Calculated properties

Calculations on tetragonal KIrCl$_2$F$_4$ [P4$_2$/mcm] with DFT (r2SCAN) yield an electron density of states mass of 13 m_e, an effective density of conduction states at 300 K of 1.1e+21 per cm³, a distance to the next conduction band of its spin of 0.00 eV, a hole mass of 11 m_e, a hole density of states mass of 12 m_e and an effective density of valence states at 300 K of 1.1e+21 per cm³.
With DFT (r2SCAN), we obtain for rhombohedral Ac$_3$CmZr$_4$O$_{14}$ [R$\bar{3}$m] an electron mass (in the ab plane) of 0.87 m_e and an electron mass (along c) of 1.0 m_e.
With r²SCAN+rVV10, we obtain for CuPd(110) in contact with Mo$_2$N(001) a work of separation of 3.41 J/m², a work of adhesion (at most twice the metal's surface energy) of 3.41 J/m², a contact angle of 41.6 degrees and a spacing of 2.22 Å.
With GW (G0W0@PBEsol), we obtain for ε-iron (under +3.6% shear between [11$\bar{2}$0] and [1$\bar{1}$00]) a density of states within about 0.2 eV of the Fermi level of 1.190 states/eV per atom and a mean Fermi velocity of 3.457 10⁵ m/s.
Calculations on wurtzite cadmium selenide with DFT (r2SCAN) yield a lowest optical phonon at the zone centre (negative if imaginary) of 33.94 cm⁻¹, a mean lattice thermal conductivity at 300 K of 8.038 W/(m K), a lattice thermal conductivity across the c axis at 300 K of 7.805 W/(m K), a lattice thermal conductivity along the c axis at 300 K of 8.503 W/(m K) and a mean lattice thermal conductivity at 300 K with a single isotope of each element of 8.240 W/(m K). Measurements on it find a thermal conductivity of 9 W/(m K) (295 K), a thermal conductivity of 6.2 W/(m K) (hexagonal, point group 6mm, single crystal, in the basal plane, 293 K) and a thermal conductivity of 6.9 W/(m K) (hexagonal, single crystal, along c).
With DFT-PBEsol, we obtain for monoclinic Tl$_2$SnZn$_2$Te$_4$ [C2/m] a lowest optical phonon at the zone centre (negative if imaginary) of 31.16 cm⁻¹.
Calculations on Ca3GaP3 [Pnma] with DFT (r2SCAN) yield an electrons per atom (filled shells, Ga 4s) of 1.1, a band centre from the valence band top (filled shells, Ga 4s) of -7.53 eV, an electrons per atom (filled shells, Ga 4p) of 2.1, an electrons per atom (filled shells, P 3p) of 4.6 and a band centre from the valence band top (filled shells, P 3p) of -1.91 eV.
With DFT (r2SCAN), we obtain for hexagonal Sc$_5$MgZn$_3$ [P6$_3$/mcm] a states at the Fermi level of 0.95 per eV per atom.